Calculated properties

Rb2PdF2Br2 [#25] was studied in DD-RSH-CAM, where its calculated smallest direct gap equals 5.403 eV.
Sc2InAlN4 [Pm] was studied in HSE06, where its calculated smallest direct gap equals 3.208 eV.
Within r2SCAN, Ba2CaO3 [#71] is found to have a calculated smallest direct gap of 2.497 eV.
Si5Ge4Sn [#44] (+2.4% axial strain in the [001] direction) was studied in HSEsol, where its calculated smallest direct gap equals 0.630 eV.
C6H12N4O8Si [#2] was studied in MS1, where its calculated smallest direct gap equals 3.830 eV.
Within evGW0@PBEsol, CaC2-III is found to have a calculated smallest direct gap of 4.862 eV.
Experiment gives MgTe (F-43m) a band gap of 3.6 eV. zinc-blende MgTe was studied in M06, where its calculated smallest direct gap equals 4.079 eV.
Within HSE06, Mg2BeHg3Te6 [#156] (lattice fixed to that of Mg2BeCd3Te6) is found to have a calculated smallest direct gap of 0.750 eV.
LaInCN2O2 [#156] was studied in PBE0, where its calculated smallest direct gap equals 4.521 eV.
Within r2SCAN, BaAgSb [#187] is found to have a calculated smallest direct gap of 0.582 eV.
Mg4SiGe3P2As6 [#1] (+0.75% axial strain in the [001] direction) was studied in HSE06, where its calculated smallest direct gap equals 1.883 eV.
In2SnF4 [I4/mmm] was studied in HSE06, where its calculated smallest direct gap equals 2.769 eV.
Within DD-r2SCANH, Ge2SnSiO8 [#47] is found to have a calculated smallest direct gap of 4.638 eV.
Al3BN3P [P3m1] was studied in HSE06, where its calculated smallest direct gap equals 2.431 eV.
Within PBEsol, the (010) Pb3CdSnTe5 surface [#8] (4.5 Å slab) is found to have a calculated smallest direct gap of 1.162 eV.
RbIF [#139] was studied in DD-RSH-CAM, where its calculated smallest direct gap equals 4.505 eV.
Within BEEF-vdW, KAuSe2 [#127] (biaxially strained by -2% in the (100) plane) is found to have a calculated smallest direct gap of 1.096 eV.
Cs4H4TeS3 [#8] (lattice fixed to that of Rb4H4TeS3) was studied in r2SCAN, where its calculated smallest direct gap equals 1.502 eV.
Within r2SCAN, KHBr2 [#166] is found to have a calculated smallest direct gap of 5.256 eV.
ScNaTe2 [#160] was studied in HSE06, where its calculated smallest direct gap equals 2.109 eV.
Ba3ZnTaNbO9 [P3m1] (on the lattice of Sr3ZnTaNbO9) was studied in HSE06, where its calculated smallest direct gap equals 4.944 eV.
Within HSE06, FrSeO2F [P21/m] is found to have a calculated smallest direct gap of 5.376 eV.
In2GaAlN4 [#44] (biaxially strained by +1% in the (001) plane) was studied in HSE06, where its calculated smallest direct gap equals 1.723 eV, its energy relative to the unstrained cell equals 1.512 meV/atom and its mean in-plane stress, positive in tension equals 1.893 GPa.
Mo3WO12 [Cm] (+3% biaxial strain in the (001) plane, other dimensions held) was studied in HSEsol, where its calculated smallest direct gap equals 3.333 eV.
Within r2SCAN+D3(BJ), InTaO4 [#12] is found to have a calculated smallest direct gap of 4.723 eV.
Within r2SCAN, Sr3GeO5 [P-43m] (at 15 GPa) is found to have a calculated smallest direct gap of 3.108 eV.
MgAl2SnO6 [#164] was studied in HSEsol, where its calculated smallest direct gap equals 1.442 eV.
Within N12, CsRbY2O4 [#187] (lattice fixed to that of CsRbLa2O4) is found to have a calculated smallest direct gap of 3.014 eV.
Experiment gives Ar (Fm-3m) a band gap of 14.2 eV (fcc). Within TASK, face-centered cubic Ar is found to have a calculated smallest direct gap of 13.19 eV.
Within BLYP+D3(BJ), Cd6S5Se [#160] is found to have a calculated smallest direct gap of 0.838 eV.
Within PBEsol, K3AsP2 [#15] (+1.6% axial strain in the [100] direction) is found to have a calculated smallest direct gap of 0.692 eV.
Measurements on unstrained Cu2CdSiS4 (orthorhombic, Pmn21) find a band gap of 2.45 eV. wurtzite-stannite Cu2CdSiS4 (-1.5% axial strain in the [010] direction) was studied in M05-2X, where its calculated smallest direct gap equals 5.031 eV.